Calculated properties

monoclinic double perovskite Sr2YNbO6
functional: r²SCAN
nearest neighbours (Nb–O): 2.00 Å
nearest neighbours (Y–O): 2.24 Å
nearest neighbours (Sr–O): 2.51 Å

Ba3CrN3 in P6_3/m
functional: r2SCAN with spin–orbit coupling
remark: The undoped crystal's own electrons and holes change the coefficient by 10 μV/K or more up to 10²⁰ per cm³ at 300 K, up to 10²¹ at 600 K and up to 10²¹ at 900 K, and the second set's often at heavier doping and lower temperature too. Those values, of which some even have their sign reversed, hang on the overlap, and on giving electrons and holes the same relaxation time. r2SCAN can close a real gap. HSE06 gives these bands no gap
undoped conductivity over relaxation time (300 K): 29 ×10¹⁸ per Ω m s
undoped conductivity over relaxation time (600 K): 30 ×10¹⁸ per Ω m s
undoped conductivity over relaxation time (900 K): 30 ×10¹⁸ per Ω m s

Sr2Ag3In4Al in P-4m2
functional: r²SCAN
absorption of a small sphere in water (400 to 700 nm): 22 μm²/μm³
absorption of a small sphere in water (700 to 1350 nm): 5.8 μm²/μm³

CeB4O6(OH)2Cl in Cc
functional: r2SCAN+U
shear modulus: 47.8 GPa
Young's modulus: 120 GPa
Poisson ratio: 0.26
density: 3.36 g/cm³
hydrostatic bulk modulus: 79.5 GPa
universal anisotropy index: 1.6

InGa4Al3P8 in R3m
functional: HSE06
volume: 21.1 Å³/atom

CmP3O9 in C2221
functional: r2SCAN shifted to the HSE06 gap
onset of direct absorption at 1 per μm: 7.59 eV
calculated onset above band gap: 0.36 eV
onset of direct absorption at 10 per μm: 9.16 eV
direct absorption at 589 nm: 0.00 per μm
efficiency of an ideal solar cell 0.5 μm thick by direct absorption: 0.0 %

AlO2H in Pmn2_1, temperature: 300
functional: Boltzmann equation in PET-MAD, on a structure that the potential relaxed and DFT didn't
mean lattice thermal conductivity at 300 K by the Boltzmann equation in a learned potential: 25.88 W/(m K)
lattice thermal conductivity in its best direction at 300 K by the Boltzmann equation in a learned potential: 34.46 W/(m K)
lattice thermal conductivity in its worst direction at 300 K by the Boltzmann equation in a learned potential: 19.48 W/(m K)
ratio of the best direction's lattice thermal conductivity to the worst's at 300 K by the Boltzmann equation in a learned potential: 1.77
mean lattice thermal conductivity with one isotope of each element at 300 K by the Boltzmann equation in a learned potential: 26.00 W/(m K)
mean width of the phonons, as a share of their frequency, at 300 K by the Boltzmann equation in a learned potential: 0.80 %
observed: thermal conductivity = 10.9 W/(m K) (polycrystal, 295 K, time-domain thermoreflectance)

Sr2Ti6O13 in C2/m
functional: r²SCAN
shear modulus: 64 GPa
Young's modulus: 167 GPa

non-crystalline Si34.6B4.7O29.8N31
functional: r²SCAN
remark: a learned potential made the glass
static dielectric constant: 5.923

CuCoS2, (11-20)-oriented film, ≈12-Å-thick layer with the outermost Co substituted by Zn, indices in the ordered crystal's lattice basis
functional: LDA
density of states within about 0.2 eV of the Fermi level: 0.500 states/eV per atom

amorphous Ti52La48 oxide
functional: r2SCAN+rVV10
remark: a learned potential made the glass
mean Born charge (La): 4.31 e
mean Born charge (O): -2.54 e
mean Born charge (Ti): 4.60 e

K3NaZn2Ge2 in Pm
functional: r2SCAN shifted to the HSE06 gap
calculated onset above band gap: 0.44 eV
onset of direct absorption at 10 per μm: 1.91 eV
direct absorption at 589 nm: 29 per μm
efficiency of an ideal solar cell 0.5 μm thick by direct absorption: 12.9 %